Crystal & Space group & System & Theory & Result & experimental value \\
\hline
Cu3Al3SiSe8 & P-4 & - & PBEsol & V/N 22.0 Å^3/atom & - \\
alpha-bismuth sesquioxide & - & - & r2SCAN & average Bader charge of Bi 1.87 e; average Bader charge of O -1.25 e & - \\
Na$_{2}$CuNiF$_{6}$ & P2$_{1}$/c, monoclinic & - & r2SCAN+U & shortest Cu–F distance 1.92 angstrom; shortest Ni–F distance 1.96 angstrom; shortest Na–F distance 2.23 angstrom & - \\
Ru$_{7}$Ir$_{5}$ & P3m1, trigonal & - & LDA & mean density of states in a window of roughly ±0.4 eV centred on E$_{F}$ 0.845 states/eV per atom & - \\
CaIrO3-type diiron trioxide & - & - & r2SCAN+U & net magnetic moment μ 0.00 Bohr magnetons per atom & Fe2O3 (γ (cubic, spinel type), Fd-3m): saturation moment per atom 0.478 μB (at saturation) \\
Cu2NpI6 & C2/m & - & HSE06 & calculated band gap in one spin channel 2.97 eV & - \\
SrCu$_{2}$S$_{2}$ & Pnma, orthorhombic & - & r2SCAN & hole effective mass along b 0.38 m₀; m*$_{h}$,∥c 2.3 m₀; a-axis hole effective mass 2.3 m₀ & - \\
Ca$_{5}$CrSe$_{6}$ & C2/m, monoclinic & - & PBEsol & V/N 24.1 Å^3/atom & - \\
Y4N2Te2S & C2/m & holes & HSE06 + SOC & Seebeck coefficient (1e+18 cm⁻³ doping, 300 K) 476 μV K⁻¹; Seebeck coefficient (1e+19 cm⁻³ doping, 300 K) 284 μV K⁻¹; Seebeck coefficient (1e+20 cm⁻³ doping, 300 K) 114 μV K⁻¹; Seebeck coefficient (1e+21 cm⁻³ doping, 300 K) 35 μV K⁻¹ & - \\
MoAl$_{2}$ & Cmmm, orthorhombic & - & SevenNet-l3i5 (machine-learned potential) & bulk modulus 139 GPa & - \\
lead zirconate titanate 50/50 & P4mm, tetragonal & holes & r2SCAN + SOC & maximum PF/τ at room temperature 7.0 ×10¹⁰ W/(m K² s); maximum PF/τ at 600 K 19 ×10¹⁰ W/(m K² s); maximum PF/τ at 900 K 36 ×10¹⁰ W/(m K² s) & - \\
magnesium carbonate & P321, trigonal & +2% uniaxial strain along [0001] & r2SCAN & lowest optical phonon frequency at Γ (imaginary shown as negative) 125.6 1/cm; κ$_{l}$,avg (300 K) 9.279 W/m-K; κ$_{lat}$ ⊥ c at room temperature 9.870 W/m-K; c-axis lattice thermal conductivity at room temperature 8.098 W/m-K; average lattice thermal conductivity of the isotopically pure crystal at room temperature 9.381 W/m-K & unstrained MgCO3 (magnesite, R-3c): thermal conductivity 5.83 W/(m K) (polycrystal, 298 K), thermal conductivity 5.83 W/(m K) \\
RuO2 & P42/mnm & - & rev-vdW-DF2 & formation energy per atom -1.18 eV/atom & formation enthalpy -313.5 kJ/mol (298.15 K, solid-electrolyte emf with measured heat capacities) \\
K$_{3}$MoO$_{3}$(PO$_{4}$) & C2/m, monoclinic & at 300 K & r2SCAN & lattice thermal conductivity along the a axis within a single 100 nm grain 0.81 W/m-K; lattice contribution to the thermal conductivity along b within one grain of size 100 nm 0.71 W/m-K; lattice contribution to the thermal conductivity along c within one grain of size 100 nm 0.79 W/m-K & - \\
chalcopyrite BeGeAs$_{2}$ & - & $\mathrm{H_{i}}$ defect, in the growth that favours it most & r2SCAN with HSE06 band edges & formation energy E$_{f}$ of the defect with charge +1 for a Fermi level at the top of the valence band 1.47 eV; formation energy E$_{f}$ of the defect with charge -1 for a Fermi level at the top of the valence band 3.20 eV & - \\
TiVWMo & F-43m & - & r2SCAN & Ti 3d PDOS per atom integrated over occupied states 2.9; Ti 3d-band center vs. E$_{F}$ (occupied states) -1.64 eV; V 3d PDOS per atom integrated over occupied states 3.9; V 3d-band center vs. E$_{F}$ (occupied states) -1.57 eV; W 5d PDOS per atom integrated over occupied states 5.0; W 5d-band center vs. E$_{F}$ (occupied states) -2.32 eV & - \\